DFT results

1. TaNbN2 (Imm2): DFT-r2SCAN atomic volume 10.8 Å³ per atom
2. Sn8AuAg (C222): BEEF-vdW atomic volume 27.4 Å³ per atom
3. V3Si (Fm-3m): MACE-MPA-0 (machine-learned potential) atomic volume 12.9 Å³ per atom; vs experiment: V3Si (Pm-3n): volume 13.24 Å³/atom (diffraction)
4. BiRh2Y6 (Immm): DFT-r2SCAN atomic volume 27.0 Å³ per atom
5. IrBa (R-3m), at 2 GPa: DFT-PBEsol atomic volume 31.9 Å³ per atom
6. SnRaTeO6 (P312): DFT-r2SCAN atomic volume 16.5 Å³ per atom
7. Hf2IrPtSnBi (Pmm2): DFT-r2SCAN atomic volume 21.7 Å³ per atom
8. CaSr3P3 (P2_13): r2SCAN+rVV10 atomic volume 26.9 Å³ per atom
9. Hf2N2O (C2/m): DFT-r2SCAN atomic volume 11.7 Å³ per atom
10. PmCl3 (P6_3/mmc): r2SCAN+rVV10 atomic volume 32.4 Å³ per atom
11. Pd3HgTe4 (C2/m): r2SCAN+rVV10 atomic volume 25.4 Å³ per atom
12. zinc-blende BeS (F-43m): DFT-r2SCAN atomic volume 14.4 Å³ per atom